DFT results

1. C8H4Cl2CuN2S4 [C2/m, monoclinic]: r2SCAN+rVV10 calculated density 2.22 g/cm³
2. Cl6LiPuRb [P-31c, trigonal]: r2SCAN+rVV10 calculated density 3.30 g/cm³
3. Cl2INbO [C2, monoclinic]: HSE06 calculated bandgap 2.1 eV
4. CsO6UV [P2_1/c, monoclinic], (021) facet, terminated by a half-occupied layer of O, with Cs beneath: r2SCAN γ_surf 0.6 J/m^2
5. KSb(CO3)2 [C2/c]: r2SCAN n(C 2p) per atom summed over filled states 1.4, C 2p-band center vs. VBM (occupied states) -5.73 eV, n(O 2p) per atom summed over filled states 4.8, O 2p-band center vs. VBM (occupied states) -3.11 eV
6. RhSnTi [P6_3/mmc, hexagonal]: r2SCAN (remark: metallic, and in good metals electrons carry most of the heat) electronic contribution to the thermal conductivity at room temperature (Wiedemann–Franz law) 31 W m-1 K-1, B/G ratio 3.22, longitudinal sound velocity 5.03 km s⁻¹, S-wave velocity V_S 2.36 km s⁻¹, average sound velocity 2.65 km s⁻¹, Debye temperature 308 K, κ_L,min 0.83 W m-1 K-1
7. Ti3NbB4 [Amm2]: r2SCAN CIE L* 74, a* (CIELAB colour) 3, CIE b* 2, C* value in CIELAB color space 4
8. SSe3W2 [P-6m2, hexagonal]: r2SCAN+rVV10 directionally averaged linear thermal expansion coefficient α_L at 1000 K 7.9 ppm/K, directionally averaged linear thermal expansion coefficient α_L at 1300 K 7.9 ppm/K
9. Al2GdNi [Cmcm, orthorhombic]: r2SCAN average volume per atom 18 Å³/atom
10. wurtzite SZn, holes: HSE06 + spin-orbit coupling Seebeck coefficient at 900 K and a carrier concentration of 1e+20 cm⁻³ 330 μV K⁻¹
11. SSc2Se2 [C2/m, monoclinic], T = 300 K: r2SCAN median heat-carrier MFP 33 nm, median group velocity v_g of the heat carriers 2.6 km s⁻¹, median lifetime of the phonons responsible for heat conduction 12 ps
12. Br5ClSTl2 [I4mm, tetragonal]: PBEsol (remark: doubtful) m_h* (harmonic average over directions) 0.940 mₑ
13. BaF6Sn [R-3, rhombohedral], Nb substitutional on Sn: r2SCAN with HSE06 band edges ZPL energy for hole capture by the 0 charge state 5.68 eV, reorganisation energy λ for hole capture by a centre of charge 0 1.58 eV, avg. phonon energy (h⁺ capture at q = 0) 60 meV, lower bound on the HR factor for hole capture at charge 0 26.3, emission peak energy for radiative hole capture in charge state 0 4.10 eV
14. α-AlLiO6Si2: r2SCAN elastic constant C46 2.4 GPa
15. CsBiF4 [Cmcm]: r2SCAN hole eff. mass (a direction) 0.44 mₑ, hole effective mass along the c axis 0.75 mₑ
16. PbS4Sn3 [Pm, monoclinic]: r2SCAN+rVV10 shifted to the HSE06 gap refractive index in the long-wavelength limit 3.61, ε_∞ 13.1, optical constant n at 589 nm 4.78, long-wavelength birefringence 0.431, refractive-index anisotropy at 589 nm 0.881, direct absorption edge (α = 1 μm⁻¹) 1.54 eV
17. AgBr8CuGa2 [C2, monoclinic], at a pressure of 3 GPa: PBEsol lowest Γ-point phonon frequency excluding acoustic modes (imaginary reported as negative) 32.21 cm^-1, ε_∞ (isotropic average) 4.585, directionally averaged long-wavelength refractive index 2.141
18. BrNaO3 [P2_13, cubic]: r2SCAN average volume per atom 15 Å³/atom; vs observed: volume 15.09 Å³/atom (diffraction)
19. PdAs2(100)/Ga2Te5(121) interface: r2SCAN+rVV10 with HSE06 band edges (remark: this method failed a lab check: a barrier's change between two metals on one substrate) n-type SBH 0.93 eV, p-type SBH 0.56 eV
20. HgTe2Zn [I-42d, tetragonal], holes: r2SCAN + spin-orbit coupling (remark: The undoped crystal's own electrons and holes change the coefficient by 10 μV/K or more up to 10¹⁸ per cm³ at 600 K and up to 10¹⁹ at 900 K, and the second set's often at heavier doping and lower temperature too. Those values, of which some even have their sign reversed, hang on the gap, and on giving electrons and holes the same relaxation time. r2SCAN usually makes a gap too narrow. HSE06 gives these bands a gap of 0.79 eV) Seebeck coefficient at room temperature and a carrier concentration of 1e+18 cm⁻³ 442 μV K⁻¹, Seebeck coefficient at room temperature and a carrier concentration of 1e+19 cm⁻³ 250 μV K⁻¹, Seebeck coefficient at room temperature and a carrier concentration of 1e+20 cm⁻³ 92 μV K⁻¹, Seebeck coefficient at room temperature and a carrier concentration of 1e+21 cm⁻³ 27 μV K⁻¹
21. Au2Ti [I4/mmm, tetragonal], biaxially strained by +2.4% in the (100) plane: r2SCAN density of states within about 0.2 eV of the Fermi energy 0.436 states/eV per atom, average Fermi velocity 3.570 10⁵ m/s, spin polarization ratio near the Fermi energy 37.55 %, maximum atom-resolved spin moment 0.525 μB, strain energy 5.872 meV per atom, average in-plane stress (σ_xx + σ_yy)/2 (tensile > 0) 2.111 GPa
22. titanite (CaO5SiTi) [C2/c, monoclinic], N substitutional on O, 8f site at (0.1, 0.21, 0.62): r2SCAN with HSE06 band edges (remark: further charges may be stable) ε(+3/+2) − E_v 1.17 eV, E_c − ε(+3/+2) 3.52 eV, ε(+2/-1) − E_v 2.04 eV, E_c − ε(+2/-1) 2.65 eV
23. Na2PS4Tl [I-42m, tetragonal]: HISS+SOC calculated bandgap 3.8 eV
24. Ge2SiSn [I-42d, tetragonal]: r2SCAN bulk modulus K 68 GPa